DFT results

At the r²SCAN + spin-orbit coupling level, GeSb2Te4 (Pbam) (remark: The undoped crystal's own electrons and holes change the coefficient by 10 μV/K or more up to 10¹⁸ per cm³ at 300 K, up to 10²⁰ at 600 K and up to 10²⁰ at 900 K, and the second set's often at heavier doping and lower temperature too. Those values, of which some even have their sign reversed, hang on the gap, and on giving electrons and holes the same relaxation time. r2SCAN usually makes a gap too narrow. HSE06 gives these bands a gap of 0.38 eV) shows an intrinsic σ/τ along c at 300 K of 0.12 ×10¹⁸ per Ω m s, an intrinsic σ/τ along c at 600 K of 1.9 ×10¹⁸ per Ω m s and an intrinsic σ/τ along c at 900 K of 6.2 ×10¹⁸ per Ω m s.
At the r2SCAN level, Au2Ag2Sb (P4/mbm, no. 127) shows a Fermi-level density of states of 0.33 per eV per atom.
According to r2SCAN, a (110)-oriented AlGaCu2S4 surface (I-4, no. 82) has a surface formation energy of 0.59 J/m^2.
At the r2SCAN level, Pt4RhV3 (Amm2, no. 38) (at 12 GPa) shows a density of electronic states g(E) within roughly 0.2 eV on either side of the Fermi level of 0.934 states/eV per atom.
At the PET-OMAD-S (machine-learned potential) level, alpha-AgGaO2 (R-3m) (+2% uniaxial strain along [11-20]) shows a lowest Γ-point phonon frequency excluding acoustic modes (imaginary reported as negative) of 79.92 1/cm.
According to r2SCAN, Sn2Al3NiCa3 (P-62m, no. 189) has an Im ε_inter at ħω = 3 eV of 13 and an Im ε_inter at ħω = 5 eV of 5.8.
At the r²SCAN with HSE06's shift level, a-Sn0.43In0.39Ga0.18O1.71 (remark: a learned potential made the glass) shows a n(633 nm) of 2.067.
At the HSE06 + spin-orbit coupling level, In3Hg2Ag3Te8 (P-4, no. 81) shows an intrinsic carrier concentration n_i at T = 300 K of 1.7e+14 per cm³, an intrinsic carrier concentration n_i at T = 600 K of 5.9e+16 per cm³ and an intrinsic carrier concentration n_i at T = 900 K of 5.9e+17 per cm³.
According to PBEsol, In2ZnZr (P4/mmm, no. 123) has a volume per atom of 19.5 Å3/atom.
According to r2SCAN, F solute in Pt at 600 K has an E_seg,min of -0.803 eV and a ΔV per solute atom of -3.879 Å3.
According to r2SCAN, AuCa2Ge3 (Fddd, no. 70) has a mean Bader effective charge Q_B of Ca of 1.43 e, a mean Bader effective charge Q_B of Au of -1.13 e and a mean Bader effective charge Q_B of Ge of -0.58 e.
At the PBEsol level, Na on a lattice site in bcc Ta (1 in 32) shows a density of electronic states g(E) within roughly 0.4 eV on either side of the Fermi level of 1.259 states/eV per atom.
At the r²SCAN+U level, Cd2FeP2O8 (P-1, no. 2) shows a Cd 4d orbital occupancy per atom of 9.9, an occupied Cd 4d band center relative to the valence band maximum of -7.20 eV, a Fe 3d orbital occupancy per atom of 6.1, an occupied Fe 3d band center relative to the valence band maximum of -3.37 eV, a P 3p orbital occupancy per atom of 1.0 and an occupied P 3p band center relative to the valence band maximum of -6.08 eV.
According to r2SCAN, Li2PuN2 (P-3m1) has a reflectance dip wavelength of 480 nm and a reflectivity at the dip of 20 %.
At the r2SCAN level, ZrU3Na4N8 (R-3m, no. 166) shows an effective mass of electrons of 18.00 m_0.
At the r2SCAN level, WTeO6 (R-3, no. 148) shows a conduction-band density-of-states effective mass of 1.3 m_0, an effective density of states in the conduction band at 300 K of 3.8e+19 per cm³, an energy offset of the second conduction band from the first of 1.25 eV, a hole effective mass of 3.3 m_0, a density of states effective mass of holes of 7.6 m_0 and a VB effective density of states at 300 K of 5.2e+20 per cm³.
At the HSE12s level, CuNiPtSc (Pmmm, no. 47) shows a theoretical band gap of 0.00 eV.
According to r²SCAN-L, AuBa (Pnma, no. 62) (-0.75% uniaxial strain along [010]) has a density of electronic states g(E) within roughly 0.2 eV on either side of the Fermi level of 0.649 states/eV per atom.
At the r2SCAN level, CrSr3N4 (Pmn21, no. 31) shows a VB1–VB2 splitting of 0.06 eV.
According to r²SCAN+rVV10, GeS on HfNBr has an interface binding energy of 15.1 meV Å⁻², an interlayer distance of 3.38 Å and an interfacial dipole step ΔV of 0.132 eV.
According to r2SCAN, a defect pair of Mg incorporated on the Hf sublattice and Y incorporated on the Hf sublattice in ZrHfO4 (Pc, no. 7) (an ordered alloy) (remark: Mg_Hf–Y_Hf can rearrange into a lower defect) has a metastable (-1/-2) defect level above the top of the valence band of 0.89 eV.
According to PBEsol, AlGaIn2P4 (I-42m, no. 121) has a lowest Γ-point phonon frequency excluding acoustic modes (imaginary reported as negative) of 83.50 1/cm, a κ_l,avg (300 K) of 36.22 W/m-K, a κ_lat ⊥ c at 300 K of 37.94 W/m-K, a κ_L along the c axis at 300 K of 32.76 W/m-K and an orientation-averaged phonon thermal conductivity at 300 K for isotopically pure material of 36.61 W/m-K.
At the r²SCAN+rVV10 level, tetragonal Mo2N(001)/L-Mg2NF(001), lattice match 2 (remark: this method failed a lab check: work of separation) shows a separation work of 1.01 J/m^2.
According to r2SCAN, Ag2MgSr8 (C2/m, no. 12) has a volume per atom of 43.1 Å3/atom.
According to r2SCAN, Al4Ni2YLa (Amm2, no. 38) has an unscreened Drude plasma frequency ħω_p of 3.58 eV, an unscreened plasma energy (minimum over polarisation directions) of 2.82 eV, a lowest bulk plasmon energy of 14.13 eV, a Q_LSP (−ε′/ε″) at 633 nm of 0.02, an α_s (opaque sample) of 44 % and a light transmittance τ_v of a 10 nm layer of 25 %.
At the r²SCAN+rVV10 level, BiCdSb (P1, no. 1) shows a volume-normalized absorption cross section of a small nanosphere in water (400–700 nm) of 9.9 μm²/μm³ and a volume-normalized absorption cross section of a small nanosphere in water (700–1350 nm) of 2.5 μm²/μm³.
According to HSE06, a (100)-oriented cubic SnSrO3 surface (Pm-3m, no. 221) (outermost layer SrO, subsurface SnO2, from the bulk band edges) has a surface ionization potential of 5.46 eV. In the lab, SnSrO3 (Pnma) shows a surface ionisation energy of 7.923 eV (film, 11 nm, in situ UPS).
At the r²SCAN+rVV10 with HSE06 band edges level, a native vanadium interstitial in αII-VO5P (remark: further charges may be stable) shows a (+5/+4) defect level below the bottom of the conduction band of 2.69 eV, a (+4/+3) defect level above the top of the valence band of 1.40 eV, a (+4/+3) defect level below the bottom of the conduction band of 1.70 eV, a (+3/+2) defect level above the top of the valence band of 1.50 eV and a (+3/+2) defect level below the bottom of the conduction band of 1.60 eV.
At the PET-OMAD-S (machine-learned potential) level, Sn2O3 (P21/c, no. 14) (-2.25% biaxial strain in the (001) plane) shows an E_strain of 8.399 meV/atom and a half-trace of the in-plane stress tensor (compression negative) of -4.454 GPa.
At the r²SCAN + spin-orbit coupling level, LaYS2F2 (P4mm) shows an undoped a-axis Seebeck coefficient at 900 K of -581 uV/K and a Seebeck coefficient along c at zero doping and T = 900 K of -377 uV/K.
At the a learned potential level, Cu2ZnGeSe2S2 (Pmn21) (pair: Cu Zn) shows a lowest energy to swap two atoms with a machine-learned force field (MLFF-optimized cells, not reoptimized by DFT) of 0.26 eV and a MLIP energy of the most stable alternative ordering relative to the crystal (smallest cells, or any cell if clearly below the crystal, relaxed with the MLIP but not DFT) of 0.0 meV/atom.
According to r2SCAN, Pt2FeTi (I4/mmm, no. 139) has a volume per atom of 14.4 Å3/atom.